{"formula": "TlCoNbSe3", "sg": "P2_1/m, No. 11", "xc": "r²SCAN", "zz component of the Tl electric-field-gradient tensor in its principal axis system [×10²¹ V/m²]": 9.97, "thallium electric field gradient (EFG) asymmetry parameter": 0.80, "zz component of the Co electric-field-gradient tensor in its principal axis system [×10²¹ V/m²]": 5.01, "cobalt electric field gradient (EFG) asymmetry parameter": 0.86, "abs(C_Q) for Co [MHz]": 50.9, "position of the highest-frequency peak in the cobalt NQR spectrum [MHz]": 10.0}
{"formula": "Bi3AsS6", "sg": "P2_1/m, No. 11", "xc": "r²SCAN+rVV10", "zz component of the As electric-field-gradient tensor in its principal axis system [×10²¹ V/m²]": -15.4, "arsenic electric field gradient (EFG) asymmetry parameter": 0.12, "abs(C_Q) for As [MHz]": 115, "position of the highest-frequency peak in the arsenic NQR spectrum [MHz]": 57.9}
{"formula": "TaNb6Ru5", "sg": "Cmmm, No. 65", "xc": "r²SCAN", "zz component of the Ta electric-field-gradient tensor in its principal axis system [×10²¹ V/m²]": -2.83, "tantalum electric field gradient (EFG) asymmetry parameter": 0.72, "abs(C_Q) for Ta [MHz]": 217, "position of the highest-frequency peak in the tantalum NQR spectrum [MHz]": 43.9}
{"formula": "C10H11BrO2", "sg": "P2_1, No. 4", "xc": "r²SCAN+rVV10", "zz component of the Br electric-field-gradient tensor in its principal axis system [×10²¹ V/m²]": 73.1, "bromine electric field gradient (EFG) asymmetry parameter": 0.29, "abs(C_Q) for Br [MHz]": 545, "position of the highest-frequency peak in the bromine NQR spectrum [MHz]": 276}
{"formula": "wurtz-stannite Cu2HgSiSe4", "xc": "r²SCAN", "zz component of the Cu electric-field-gradient tensor in its principal axis system [×10²¹ V/m²]": 1.14, "copper electric field gradient (EFG) asymmetry parameter": 0.77, "abs(C_Q) for Cu [MHz]": 6.04, "position of the highest-frequency peak in the copper NQR spectrum [MHz]": 3.31, "zz component of the Si electric-field-gradient tensor in its principal axis system [×10²¹ V/m²]": 0.22}
{"formula": "Fe2WSi", "sg": "P4/mmm, No. 123", "xc": "r²SCAN", "zz component of the Fe electric-field-gradient tensor in its principal axis system [×10²¹ V/m²]": -3.15, "iron electric field gradient (EFG) asymmetry parameter": 0.00, "zz component of the W electric-field-gradient tensor in its principal axis system [×10²¹ V/m²]": 19.2, "tungsten electric field gradient (EFG) asymmetry parameter": 0.00, "zz component of the Si electric-field-gradient tensor in its principal axis system [×10²¹ V/m²]": -1.53, "silicon electric field gradient (EFG) asymmetry parameter": 0.00}
{"formula": "W2Al5", "sg": "P4/mbm, No. 127", "xc": "r²SCAN", "zz component of the W electric-field-gradient tensor in its principal axis system [×10²¹ V/m²]": -27.3, "tungsten electric field gradient (EFG) asymmetry parameter": 0.13}
{"formula": "Cu4AgZn2", "sg": "Immm, No. 71", "xc": "r²SCAN", "zz component of the Ag electric-field-gradient tensor in its principal axis system [×10²¹ V/m²]": 5.57, "silver electric field gradient (EFG) asymmetry parameter": 0.70, "zz component of the Zn electric-field-gradient tensor in its principal axis system [×10²¹ V/m²]": 3.63, "zinc electric field gradient (EFG) asymmetry parameter": 0.39, "abs(C_Q) for Zn [MHz]": 10.7, "position of the highest-frequency peak in the zinc NQR spectrum [MHz]": 3.12}
{"formula": "PdAuSn2", "sg": "P-3m1, No. 164", "xc": "r²SCAN", "zz component of the Pd electric-field-gradient tensor in its principal axis system [×10²¹ V/m²]": -6.06, "palladium electric field gradient (EFG) asymmetry parameter": 0.00, "abs(C_Q) for Pd [MHz]": 96.8, "position of the highest-frequency peak in the palladium NQR spectrum [MHz]": 29.0, "zz component of the Sn electric-field-gradient tensor in its principal axis system [×10²¹ V/m²]": 3.15, "tin electric field gradient (EFG) asymmetry parameter": 0.00}
{"formula": "KNa2P3O6N3H3·2H2O", "sg": "P-1", "xc": "r²SCAN", "zz component of the K electric-field-gradient tensor in its principal axis system [×10²¹ V/m²]": 1.26, "potassium electric field gradient (EFG) asymmetry parameter": 0.59, "abs(C_Q) for K [MHz]": 1.84, "position of the highest-frequency peak in the potassium NQR spectrum [MHz]": 0.974}
{"formula": "SrRh4B4", "sg": "P4_2/n, No. 86", "xc": "r²SCAN", "zz component of the B electric-field-gradient tensor in its principal axis system [×10²¹ V/m²]": 1.32, "boron electric field gradient (EFG) asymmetry parameter": 0.67, "abs(C_Q) for B [MHz]": 1.29, "position of the highest-frequency peak in the boron NQR spectrum [MHz]": 0.694}
{"formula": "LiNbO3", "sg": "P4mm, No. 99", "xc": "r²SCAN", "zz component of the Li electric-field-gradient tensor in its principal axis system [×10²¹ V/m²]": 0.22, "lithium electric field gradient (EFG) asymmetry parameter": 0.00, "abs(C_Q) for Li [MHz]": 0.210, "position of the highest-frequency peak in the lithium NQR spectrum [MHz]": 0.105, "zz component of the Nb electric-field-gradient tensor in its principal axis system [×10²¹ V/m²]": 3.66, "niobium electric field gradient (EFG) asymmetry parameter": 0.00, "measured": "LiNbO3 (R3c): quadrupole coupling 0.0552 MHz (for Li, for ⁷Li)"}
{"formula": "SrAu3Ge2", "sg": "C2/m, No. 12", "xc": "r²SCAN", "zz component of the Sr electric-field-gradient tensor in its principal axis system [×10²¹ V/m²]": 2.24, "strontium electric field gradient (EFG) asymmetry parameter": 0.91, "abs(C_Q) for Sr [MHz]": 16.5, "position of the highest-frequency peak in the strontium NQR spectrum [MHz]": 2.56}
{"formula": "Sr2GaO3Br", "sg": "P4/nmm, No. 129", "xc": "r²SCAN+rVV10", "zz component of the Ga electric-field-gradient tensor in its principal axis system [×10²¹ V/m²]": 1.14, "gallium electric field gradient (EFG) asymmetry parameter": 0.00, "abs(C_Q) for Ga [MHz]": 4.72, "position of the highest-frequency peak in the gallium NQR spectrum [MHz]": 2.36, "zz component of the Br electric-field-gradient tensor in its principal axis system [×10²¹ V/m²]": 2.10, "bromine electric field gradient (EFG) asymmetry parameter": 0.00}
{"formula": "CeY2N3", "sg": "P-3m1, No. 164", "xc": "r²SCAN", "zz component of the Y electric-field-gradient tensor in its principal axis system [×10²¹ V/m²]": 0.35, "yttrium electric field gradient (EFG) asymmetry parameter": 0.00}
{"formula": "V2CrAl", "sg": "P4/mmm", "xc": "r²SCAN", "zz component of the V electric-field-gradient tensor in its principal axis system [×10²¹ V/m²]": -0.61, "vanadium electric field gradient (EFG) asymmetry parameter": 0.00, "abs(C_Q) for V [MHz]": 0.767, "position of the highest-frequency peak in the vanadium NQR spectrum [MHz]": 0.164, "zz component of the Cr electric-field-gradient tensor in its principal axis system [×10²¹ V/m²]": 2.54, "chromium electric field gradient (EFG) asymmetry parameter": 0.00}